Simulation summary

Q: What does DFT-r2SCAN give for CaNpO2Br (space group P2_1/m, monoclinic)?
A: The volume is 21.6 Å3/atom.

Task: estimate the DFT-r2SCAN result for ZnSiN2 (space group R3m, rhombohedral).
Answer: volume 10.5 Å3/atom

Q: What does PBEsol+D3 give for MgZn2SSe2 (space group I-4m2, tetragonal)?
A: The volume is 22.4 Å3/atom.

Task: estimate the SevenNet-l3i5 (machine-learned potential) result for CeSeF (space group P4/nmm, tetragonal).
Answer: volume 19.8 Å3/atom

Q: What does HSE06+D3(BJ) give for ordered TiTaTe0.25Se0.75 (space group I4mm, tetragonal)?
A: The volume is 17.5 Å3/atom.

Q: What does DFT-r2SCAN give for Zr3Ti3N (space group Fd-3m, cubic)?
A: The volume is 17.6 Å3/atom.

Task: estimate the DFT (LDA) result for Cd2Hg2ZnSe5 (space group Cm) (+1.5% biaxial strain in the (001) plane).
Answer: volume 26.9 Å3/atom

Task: estimate the PET-OMat-S (machine-learned potential) result for ordered YScSe1.5S0.5 (space group Pm, monoclinic) (biaxially strained by -2% in the (001) plane).
Answer: volume 21.2 Å3/atom

Q: What does DFT-r2SCAN give for Ti2WGa (space group P4/mmm)?
A: The volume is 15.8 Å3/atom.

Task: estimate the DFT-r2SCAN result for NiInGe (space group R3m, rhombohedral).
Answer: volume 16.6 Å3/atom

Task: estimate the DFT-PBEsol result for Pt8Ni (space group I4/mmm, tetragonal).
Answer: volume 14.6 Å3/atom

Task: estimate the DFT-r2SCAN result for Y2Ta3Si4 (space group P2_1/c, monoclinic).
Answer: volume 17.8 Å3/atom

Measurements on SrCl2 (Fm-3m) find a volume of 28.30 Å³/atom (diffraction).
Task: estimate the DFT-PBE result for cubic SrCl2.
Answer: volume 29.0 Å3/atom

Task: estimate the DFT-PBEsol result for CuTa2O6 (space group Cmmm).
Answer: volume 11.4 Å3/atom

Q: What does DFT-r2SCAN give for ordered Zr0.5Ti1.5CoNiGe2 (space group Pm, monoclinic) (3 GPa)?
A: The volume is 13.9 Å3/atom.

Task: estimate the DFT-r2SCAN result for Ca3HgO4 (space group Pmmn, orthorhombic).
Answer: volume 16.4 Å3/atom

Q: What does DFT-r2SCAN give for SrYGa3 (space group Cmcm, orthorhombic)?
A: The volume is 24.7 Å3/atom.

Q: What does DFT-r2SCAN give for BaSrMg (space group Pnma, orthorhombic)?
A: The volume is 46.8 Å3/atom.

As measured, unstrained VPd3 (I4/mmm) has a volume of 14.34 Å³/atom (diffraction).
Q: What does SevenNet-0 (machine-learned potential) give for VPd3 (space group P6_3/mmc, hexagonal) (biaxially strained by +1.5% in the (0001) plane)?
A: The volume is 15.0 Å3/atom.

When BaB2O3(OH)2 (P2/c) is measured, the volume is 9.91 Å³/atom (293 K, diffraction).
Q: What does DFT-r2SCAN give for BaB2O3(OH)2 (space group P2/c, monoclinic)?
A: The volume is 9.9 Å3/atom.

Task: estimate the DFT-r2SCAN result for Sr4AgF10 (space group R-3m).
Answer: volume 15.6 Å3/atom

Experiment gives Li4P2O7 (P21/c) a volume of 10.96 Å³/atom (diffraction).
Task: estimate the DFT-r2SCAN result for Li4P2O7 (space group C2/c, monoclinic).
Answer: volume 11.1 Å3/atom

As measured, Pt (Fm-3m) has a volume of 15.08 Å³/atom (diffraction).
Q: What does r2SCAN+rVV10 give for hcp Pt?
A: The volume is 15.3 Å3/atom.

Task: estimate the DFT-r2SCAN result for Ho6Ni13Si3 (space group R-3m, rhombohedral).
Answer: volume 14.8 Å3/atom

Task: estimate the DFT-r2SCAN result for Y6AgS5 (space group C2/m, monoclinic).
Answer: volume 21.9 Å3/atom

Q: What does DFT-r2SCAN give for Cd2AlPN4 (space group Pmn21)?
A: The volume is 12.1 Å3/atom.

Task: estimate the DFT-r2SCAN result for CaCuO2 (space group Cmmm, orthorhombic).
Answer: volume 12.0 Å3/atom

In the lab, unstrained Cu3PS4 (Pmn21) shows a volume of 17.52 Å³/atom (diffraction).
Q: What does DFT (LDA) give for Cu3PS4 (space group Pmn21) (-0.5% biaxial strain in the (010) plane)?
A: The volume is 16.3 Å3/atom.

Q: What does r2SCAN+rVV10 give for CuIn5Te8 (space group C2, monoclinic)?
A: The volume is 34.0 Å3/atom.

Task: estimate the r2SCAN-L result for YZr2N3 (space group I4/mmm, tetragonal).
Answer: volume 12.8 Å3/atom

Task: estimate the DFT-r2SCAN result for Ge3Si4C3 (space group Cm) (+1% biaxial strain in the (100) plane).
Answer: volume 14.5 Å3/atom

Experiment gives SnF2 (P212121) a volume of 18.11 Å³/atom (diffraction).
Q: What does DFT-r2SCAN give for SnF2 (space group P4_2/mnm, tetragonal)?
A: The volume is 19.0 Å3/atom.